Q: What does r2SCAN+rVV10 give for Nb4MoSe10 (space group R3m, #160)?
A: The saturation magnetisation μ_0M_s is 0.12 T and the spin polarization at the Fermi level is -66 %.

Q: What does r2SCAN+rVV10 give for C10H20CuN2O4 (space group P1)?
A: The saturation magnetisation μ_0M_s is 0.041 T.

Q: What does DFT (r2SCAN) give for RuAuZn2 (space group P4/mmm)?
A: The saturation magnetisation μ_0M_s is 0.053 T and the spin polarization at the Fermi level is -24 %.

Task: estimate the DFT (r2SCAN) result for Ca3InO (space group P63/mmc).
Answer: saturation magnetisation μ_0M_s 0.078 T and spin polarization at the Fermi level -27 %

Q: What does DFT (r2SCAN) give for Rb2Pu3IrO12 (space group C2, #5)?
A: The saturation magnetisation μ_0M_s is 0.19 T and the spin polarization at the Fermi level is 100 %.

Task: estimate the DFT (r2SCAN) result for Ce2CuGe6 (space group Amm2, #38).
Answer: saturation magnetisation μ_0M_s 0.055 T and spin polarization at the Fermi level 33 %

Task: estimate the DFT (r2SCAN) result for Sc8CoAu2 (space group C2/m).
Answer: saturation magnetisation μ_0M_s 0.049 T and spin polarization at the Fermi level 79 %

Q: What does r2SCAN+U give for AgCuIrO4 (space group Imma, #74)?
A: The saturation magnetisation μ_0M_s is 0.13 T and the spin polarization at the Fermi level is -73 %.

Task: estimate the DFT (r2SCAN) result for RuIr3O8 (space group Immm).
Answer: saturation magnetisation μ_0M_s 0.048 T and spin polarization at the Fermi level 9 %

Q: What does r2SCAN+U give for RbNaMoF6 (space group P-31c)?
A: The saturation magnetisation μ_0M_s is 0.14 T.

Task: estimate the DFT (r2SCAN) result for Fe3Rh12Al (space group P4/mmm).
Answer: saturation magnetisation μ_0M_s 0.23 T and spin polarization at the Fermi level -9 %

Q: What does DFT (r2SCAN) give for VCrRu (space group P3m1, #156)?
A: The saturation magnetisation μ_0M_s is 0.29 T and the spin polarization at the Fermi level is 76 %.

Q: What does DFT (r2SCAN) give for CsV5Se8 (space group C2/m, #12)?
A: The saturation magnetisation μ_0M_s is 0.37 T and the spin polarization at the Fermi level is 100 %.

Q: What does r2SCAN+U give for BaCuBe2F8 (space group C2/m, #12)?
A: The saturation magnetisation μ_0M_s is 0.073 T.

Task: estimate the DFT (r2SCAN) result for Hf3ZrCo8 (space group R3m, #160).
Answer: saturation magnetisation μ_0M_s 0.58 T and spin polarization at the Fermi level 14 %

Task: estimate the r2SCAN+rVV10 result for KAuNpSe3 (space group Cmcm, #63).
Answer: saturation magnetisation μ_0M_s 0.22 T

Q: What does r2SCAN+U give for lanthanum cobalt manganite (space group C2/m, #12)?
A: The saturation magnetisation μ_0M_s is 0.59 T.
Experiment gives La2CoMnO6 (P21/c) a saturation moment per atom of 0.568 μB (powder, 5 K, vibrating-sample magnetometry at 5 T).

Task: estimate the r2SCAN+U+rVV10 result for CsHgFe2Cl8 (space group C2).
Answer: saturation magnetisation μ_0M_s 0.30 T and spin polarization at the Fermi level -100 %

Q: What does DFT (r2SCAN) give for ZrTi3C2 (space group P-3m1, #164)?
A: The saturation magnetisation μ_0M_s is 0.057 T and the spin polarization at the Fermi level is 8 %.

Q: What does DFT (r2SCAN) give for Sc14HfAl (space group Amm2, #38)?
A: The saturation magnetisation μ_0M_s is 0.041 T and the spin polarization at the Fermi level is -14 %.

Q: What does DFT (r2SCAN) give for NaGd(SO4)2 (space group P21/m, #11)?
A: The saturation magnetisation μ_0M_s is 0.53 T.

Task: estimate the DFT (r2SCAN) result for EuB5O7F3 (space group Cmc21, #36).
Answer: saturation magnetisation μ_0M_s 0.46 T

Q: What does DFT (r2SCAN) give for MoRh3Pt12 (space group P4/mmm, #123)?
A: The saturation magnetisation μ_0M_s is 0.15 T and the spin polarization at the Fermi level is -11 %.

Task: estimate the DFT (r2SCAN) result for CeMg2Ni9 (space group R-3m, #166).
Answer: saturation magnetisation μ_0M_s 0.19 T and spin polarization at the Fermi level -55 %